r2SCAN meta-GGA run on cubic Sc2O3 [Ia-3], N on O's site next to a vacancy of Sc finished: metastable transition level above valence band (+4/+3) = 0.85 eV, metastable transition level above valence band (+3/+2) = -0.32 eV, metastable transition level above valence band (0/-1) = 2.49 eV, metastable transition level above valence band (-1/-2) = 2.63 eV, metastable transition level above valence band (-2/-3) = 1.93 eV
r2SCAN meta-GGA run on La3YSn2 [Ibam] finished: bulk modulus = 48 GPa
r²SCAN+rVV10 run on Hf3O7 [C2/m] finished: formation energy = -3.4 eV per atom
r2SCAN meta-GGA run on Y2BiO2 [P-3m1] finished: volume = 20 Å³ per atom
DFT (PBEsol) run on xifengite (Fe5Si3), Rh replacing Si (RhSi), Rh doping level: 16.7% finished: density of states within about 0.4 eV of the Fermi level = 0.885 states/eV per atom, spin polarisation near the Fermi level = -25.36 %, net spin moment of the cell = 18.63 μB, largest spin moment on one atom = 2.448 μB
r2SCAN meta-GGA run on CaRhMnSi2 [I-4m2] finished: density of states within about 0.2 eV of the Fermi level = 0.359 states/eV per atom, spin polarisation near the Fermi level = 17.32 %, largest spin moment on one atom = 3.130 μB
r2SCAN meta-GGA run on Ag5AuZn6 [Cmmm] finished: mean Bader basin volume (Ag) = 17.7 Å³, mean Bader basin volume (Au) = 20.8 Å³, mean Bader basin volume (Zn) = 12.8 Å³
r2SCAN meta-GGA run on Na3Ca2NpS6 [C2/m] finished: energy above hull = 17 meV/atom, cohesive energy = 4.30 eV/atom, density = 3.50 g/cm³
r²SCAN+rVV10 with HSE06 band edges run on AcBi3S6 [P21/m], antisite S on the Bi sublattice (SBi), 2e site at (0.34, 0.25, 0.9), most favorable growth conditions for the defect (remark: further charges may be stable) finished: formation energy with Fermi level at valence band top (charge +1) = 1.05 eV, formation energy with Fermi level at valence band top (charge 0) = 2.23 eV, formation energy with Fermi level at valence band top (charge -1) = 3.26 eV
DFT (PBEsol) run on CsLaS2 [R-3m] (remark: doubtful) finished: hole mass (harmonic mean over directions) = 0.762 m_e
r2SCAN meta-GGA run on LaHf2Rh2 [I4/mmm] (remark: metallic, and in good metals electrons carry most of the heat) finished: bulk over shear modulus = 4.06, longitudinal sound speed = 3.80 km/s, transverse sound speed = 1.64 km/s, mean sound speed = 1.85 km/s, Debye temperature = 196 K, minimum lattice thermal conductivity = 0.50 W/(m K)
HSE06 hybrid DFT run on Pb2TmSbO6 [R-3], conduction-band electrons finished: Seebeck coefficient at 900 K (doping 1e+18 per cm³) = -624 μV/K, Seebeck coefficient at 900 K (doping 1e+19 per cm³) = -426 μV/K, Seebeck coefficient at 900 K (doping 1e+20 per cm³) = -234 μV/K, Seebeck coefficient at 900 K (doping 1e+21 per cm³) = -83 μV/K
r2SCAN meta-GGA run on K3DyY2O6 [C2/m] finished: hole mass (along a) = 1.7 m_e, hole mass (along b) = 1.8 m_e, hole mass (normal to the ab plane) = 7.0 m_e
r2SCAN meta-GGA run on CsSrRhF6 [Imma] finished: field gradient Vzz (Cs) = 6.24 ×10²¹ V/m², field gradient's asymmetry (Cs) = 0.07, quadrupole coupling size (Cs) = 0.517 MHz, highest NQR line (Cs) = 0.111 MHz, field gradient Vzz (Sr) = 8.19 ×10²¹ V/m², field gradient's asymmetry (Sr) = 0.85
r2SCAN meta-GGA run on Ca2MnPt7P3 [I-4m2] finished: log moment slope with log volume = 0.18, hydrostatic bulk modulus = 164 GPa
vdW-DF2 run on KBO2 [R-3c] finished: volume = 15 Å³ per atom; vs expt.: volume 14.37 Å³/atom (diffraction)
r2SCAN meta-GGA run on LaIrPtP2 [P4/nmm] finished: resistivity times mean free path along worst axis = 39.5 ×10⁻¹⁶ Ω m²
r²SCAN+U+rVV10 run on RbPuTiCl6 [C2/c] finished: electron density of states mass = 13 m_e, effective density of conduction states at 300 K = 1.2e+21 per cm³, distance to the next conduction band of its spin = 0.00 eV, distance to the conduction bottom of the other spin = 1.71 eV, hole mass = 31 m_e, hole density of states mass = 8.3 m_e
r²SCAN + spin-orbit coupling run on YCrTaO6 [P-31c] finished: spin magnetisation = 0.21 T
r2SCAN meta-GGA run on NbPdAu [I4mm] finished: width of hyperbolic range = 0.00 eV, mean interband ε2 from 800 to 2500 nm = 53
HSE06 hybrid DFT run on AgZnPO4 [P21/c], N replacing O (NO), crystallographic site 4e, x/a = 0.48, y/b = 0.54, z/c = 0.72 (remark: further charges may be stable) finished: transition level above valence band (0/-1) = 2.00 eV, transition level below conduction band (0/-1) = 1.60 eV
r²SCAN with HSE06 band edges run on Sr2(CN2)Cl2 [C2/m], Si replacing N (SiN), in the growth environment that most promotes this defect (remark: further charges may be stable) finished: formation energy with Fermi level at valence band top (charge +1) = 2.79 eV, formation energy with Fermi level at valence band top (charge 0) = 4.61 eV, formation energy with Fermi level at valence band top (charge -1) = 8.03 eV
DFT (PBEsol) run on Ti3MoC3N [R3m], -1.5% isotropic strain within the (10-10) plane finished: volume = 10 Å³ per atom
r2SCAN meta-GGA run on ScZrV2Sb2 [I4mm] finished: permittivity at 633 nm (ε1) = 2.2, permittivity at 633 nm (ε2) = 18